Calculated properties

| compound | symmetry | system | experimental value | functional | remark | result |
|---|---|---|---|---|---|---|
| Zn2TiO4 | P4322 | Bi substituting for Zn (6-fold site), 1 in 8 | - | r²SCAN+D3(BJ) | - | net spin moment of the cell 1 μB; largest spin moment on one atom 0.429 μB |
| NaUS3 | P21/m | - | - | r²SCAN+rVV10 | - | electron density of states mass 17 m_e; effective density of conduction states at 300 K 1.8e+21 per cm³; distance to the next conduction band of its spin 0.02 eV; hole density of states mass 28 m_e; effective density of valence states at 300 K 3.8e+21 per cm³; distance to the next valence band of its spin 0.04 eV |
| triclinic C5H8LiNO4 | P1, no. 1 | holes | - | r²SCAN with spin–orbit coupling | The holes are so heavy that they may hop rather than move in bands, which the calculation assumes | Seebeck coefficient at 600 K (doping 1e+18 per cm³) 762 μV/K; Seebeck coefficient at 600 K (doping 1e+19 per cm³) 564 μV/K; Seebeck coefficient at 600 K (doping 1e+20 per cm³) 365 μV/K; Seebeck coefficient at 600 K (doping 1e+21 per cm³) 166 μV/K |
| orthorhombic Ga3BN4 | Pmn21, no. 31 | - | - | HSE06 hybrid DFT | - | calculated band gap 4.03 eV |
| tetragonal LaIrIn5 | P4/mmm, no. 123 | - | - | SCAN | - | energy of formation -0.56 eV/atom |
| triclinic KPb2TiBr8 | P-1, no. 2 | - | - | r²SCAN+U+rVV10 | - | electron mass (at 15° from a) 2.8 m_e; electron mass (at 10° from [011]) 4.4 m_e; electron mass (at 15° from [11−1]) 14 m_e |
| Fm-3m Co2FeAl(110) on F-43m AlAs(110) | - | - | - | r²SCAN+rVV10 | this method failed a lab check: work of separation | work of separation 2.44 J/m² |
| orthorhombic PtCo2PdNi4 | Pmmm, no. 47 | - | - | r2SCAN meta-GGA | - | density of states within about 0.2 eV of the Fermi level 1.050 states/eV per atom; spin polarisation near the Fermi level -73.94 %; largest spin moment on one atom 2.063 μB |
| monoclinic SrMn3O(PO4)3 | P21/m, no. 11 | - | - | r²SCAN+U | - | energy of formation -2.52 eV/atom |
| monoclinic MgIn5Te8 | C2, no. 5 | - | - | r²SCAN+rVV10 | - | bulk modulus 20 GPa |
| monoclinic AsSeI | P21/c, no. 14 | at the r2SCAN+rVV10 geometry | - | B3LYP | it relaxed far from the starting structure | calculated band gap 2.46 eV |
| cubic ZrMoZn4 | F-43m, no. 216 | - | - | r2SCAN meta-GGA | - | field gradient Vzz (Zr) 0.00 ×10²¹ V/m²; field gradient Vzz (Mo) 0.00 ×10²¹ V/m²; field gradient Vzz (Zn) 5.21 ×10²¹ V/m²; field gradient's asymmetry (Zn) 0.00; quadrupole coupling size (Zn) 15.4 MHz; highest NQR line (Zn) 4.61 MHz |
| orthorhombic Ag5GaAl | Cmcm, no. 63 | - | - | r2SCAN meta-GGA | - | unscreened plasma energy of free electrons 5.92 eV; least unscreened plasma energy over polarisations 4.82 eV; lowest plasmon 9.25 eV; plasmonic quality −ε1/ε2 at 633 nm 0.82; sunlight absorbed by an opaque piece 26 %; daylight through a 10 nm film 24 % |
| TaNb2Mo | F-43m | - | - | r2SCAN meta-GGA | - | plasma frequency 8.42 eV; rms Fermi velocity 6.64 ×10⁵ m/s; resistivity times mean free path 4.96 ×10⁻¹⁶ Ω m² |
| Co5Fe2 | C2/m | - | - | PBEsol+DMFT | - | largest lasting moment of a d shell in the paramagnet 1.554 μB; largest instantaneous moment of a d shell 2.275 μB; mass enhancement of the quasiparticles 2.508 |
| monoclinic MnP4O12 | P21, no. 4 | - | - | r²SCAN+U | - | field gradient Vzz (Mn) -4.53 ×10²¹ V/m²; field gradient's asymmetry (Mn) 0.30; quadrupole coupling size (Mn) 36.1 MHz; highest NQR line (Mn) 10.7 MHz |
| half-Heusler HoPtSb | - | - | - | r2SCAN meta-GGA | - | nearest neighbours (Ho–Pt) 2.84 Å; nearest neighbours (Pt–Sb) 2.84 Å |
| tetragonal BaIr4Ge6 | I-42m, no. 121 | - | - | r2SCAN meta-GGA | elastically unstable | density 10.9 g/cm³ |
| Al2Te2Se | Cc | Zn on Al's site | - | the study of a defect (r²SCAN+rVV10, against HSE06's band edges, with one trapped carrier's self-interaction removed) | - | defect's formation energy in mid-gap, under the growth that favours it 0.42 eV |
| Heusler Co2FeGa | - | - | - | r2SCAN meta-GGA | - | site moments (Co) 1.32 μB; site moments (Fe) 2.95 μB; site moments (Ga) -0.07 μB |
| orthorhombic Ge2N2O | Cmc21, no. 36 | - | a = 9.312, b = 5.755, c = 5.105 Å (diffraction, on the paper's own axes) | HSE06 hybrid DFT | - | lattice constant a 9.351 Å; lattice constant b 5.784 Å; lattice constant c 5.127 Å; density 4.533 g/cm³; mean distance to the nearest neighbour 1.778 Å; shortest distance from O to its first shell of neighbours 1.751 Å |
| AlB2-type CrB2 | P6/mmm, no. 191 | (11-20)-plane biaxial strain: +1.5% | unstrained CrB2 (P6/mmm): band gap = 0 eV (a metal, no gap) | SOGGA | - | calculated band gap 0.00 eV |
| thortveitite-type Sc2Ge2O7 | C2/m, no. 12 | - | - | r2SCAN meta-GGA | - | shear modulus 60.6 GPa; Young's modulus 161 GPa |
| cubic Bi3Ru3O11 | Pn-3, no. 201 | - | - | r2SCAN meta-GGA | - | mean spins with what they induce (Ru) 0.90 μB |